First-principles data

Crystal & Symmetry & Case & observed & Functional & Remark & Result \\
\hline
Mg3MoO6 & R3 & - & - & the study of doping limits (r2SCAN, against HSE06's band edges) & - & n-type doping limit below the conduction-band bottom 0.16 eV; p-type doping limit above the valence-band top 1.88 eV \\
Pt3Ir on amorphous HfO2 & - & - & - & r2SCAN with HSE06 band edges & a learned potential made the glass; doubtful & hole barrier 2.875 eV \\
Sr$_2$WMoO$_8$ & I$\bar{4}$ & - & - & PBEsol & doubtful & mean electron mass 2.88 m_e \\
Sc$_2$HfS$_5$ & Cmcm & - & - & r²SCAN & - & nearest neighbours (Hf–S) 2.45 Å; nearest neighbours (Sc–S) 2.48 Å \\
Na$_2$AgBiS$_4$ & I$\bar{4}$ & - & - & PBEsol & doubtful: it relaxed to a cell whose proportions differ from the given one's by over 8% & computed smallest direct gap 0.317 eV \\
P63/mmc Ti2AlC(0001) on P4/nmm AgLaOS(001) & - & - & - & r2SCAN+rVV10 & this method failed a lab check: work of separation & work of separation 3.13 J/m² \\
BaCaPd & Pmma & - & - & r2SCAN+rVV10 & - & interband ε2 (3 eV) 6.9; interband ε2 (5 eV) 3.0 \\
Sr$_2$SH$_2$ & I4/mmm & - & - & r²SCAN & doubtful & hole mass (harmonic mean over directions) 1.251 m_e \\
Hf$_4$GaAlN$_2$ & Amm2 & - & - & r²SCAN & - & density of states within about 0.4 eV of the Fermi level 0.302 states/eV per atom \\
La$_3$O$_5$ & P6$_3$/mcm & - & - & r²SCAN & - & density 6.90 g/cm³; energy above competing phases 149 meV/atom; cohesive energy 6.58 eV/atom \\
Sc$_2$IrZn$_{16}$ & R3m & - & - & r²SCAN & - & permittivity at 633 nm (ε1) -2.1; permittivity at 633 nm (ε2) 21 \\
SnGe7 & P-43m & - & - & BEEF-vdW & - & volume 26 Å³/atom \\
V$_5$Te$_4$ & I4/m & at a pressure of 1.5 GPa & - & HSE06 & doubtful & largest spin moment on one atom 2.532 μB \\
SrMg$_2$N$_2$ & P$\bar{3}$m1 & - & - & r²SCAN & - & rms displacement along one axis at 0 K (Sr) 0.040 Å; rms displacement along one axis at 0 K (Mg) 0.050 Å; rms displacement along one axis at 0 K (N) 0.057 Å \\
MgZnCdHgTe4 & I-4 & - & - & MACE-MPA-0+D3(BJ) (machine-learned potential) & - & energy of formation -0.4 eV/atom \\
1T-tantalum(IV) sulfide & P$\bar{3}$m1 & +2.4% equibiaxial strain in (0001) & - & r²SCAN & - & computed band gap 0.0 eV \\
Ca$_2$Mg$_2$SiGe & Pmc2$_1$ & at the lattice parameters of Sr$_2$Mg$_2$SiGe & - & PBEsol & - & lowest optical phonon at the zone centre (negative if imaginary) 91.50 cm⁻¹ \\
Fe$_3$Si (triiron silicide) & Fm$\bar{3}$m & - & ordered moment 1.35 μB (DO3 ordered, for Fe, polarized neutron diffraction) & LDA (VWN) & - & density of states within about 0.2 eV of the Fermi level 0.969 states/eV per atom; mean Fermi velocity 2.064 10⁵ m/s; spin polarisation near the Fermi level 8.50 %; largest spin moment on one atom 2.484 μB \\
PbTi$_2$O$_5$ & Pmmn & - & - & r²SCAN & - & computed least direct gap 2.92 eV; computed band gap with spin-orbit coupling 2.72 eV \\
Ca$_2$PtN$_2$ & I4/mmm & - & - & r²SCAN & - & energy above hull 0.0 meV/atom; cohesive energy 4.75 eV/atom; density 6.27 g/cm³; formation energy with spin-orbit coupling -0.852 eV/atom \\
(10$\bar{1}$0)-oriented Hf$_4$CN$_3$ surface & P$\bar{3}$m1 & thickness t = 13.6 Å & - & HSE06 & - & density of states within about 0.2 eV of the Fermi level 0.197 states/eV per atom \\
V$_2$Ni$_2$Pd & P4/mbm & - & - & r²SCAN & - & states at the Fermi level per eV per atom of its element (V 3d) 0.66; states at the Fermi level per eV per atom of its element (Ni 3d) 0.27; states at the Fermi level per eV per atom of its element (Pd 4d) 0.22 \\
BaAl$_2$O$_4$ (barium monoaluminate) & P2$_1$2$_1$2$_1$ & (010) surface plane, outermost layer Ba$_2$O$_2$, subsurface 2 Al, from the bulk band edges & - & r²SCAN & - & surface electron affinity 0.5 eV \\
K$_2$ReN$_3$ & Cmcm & - & - & r²SCAN & - & energy above hull 48 meV/atom; cohesive energy 4.38 eV/atom; density 4.16 g/cm³; formation energy with spin-orbit coupling -0.428 eV/atom \\